Crystal & Symmetry & System & Method & Sommerfeld parameter γ [mJ/(mol K²)] & observed \\
\hline
Ru3CrNb2 & No. 166 & - & PBEsol+DMFT & 14.250 & - \\
W4TiHfN2 & No. 99 & 1 + 1 superlattice & PBEsol+DMFT & 10.912 & - \\
Ga5CoY & No. 123 & - & PBEsol+DMFT & 4.795 & Sommerfeld coefficient = 6.643 mJ/(mol K²) (from the heat capacity, on a single crystal) \\
CoFe & No. 166 & - & PBEsol+DMFT & 19.356 & - \\
NiPdYBaO5 & No. 99 & - & PBEsol+DMFT & 16.164 & - \\
delta-Al3Ni2 & P-3m1 & +2.25% shear strain between [0001] and [11-20] & PBEsol+DMFT & 3.380 & - \\
V2In2O7 & No. 12 & (110) facet, 15.4 Å film & PBEsol+DMFT & 18.63 & - \\
MoWTa2P4 & No. 187 & - & PBEsol+DMFT & 8.808 & - \\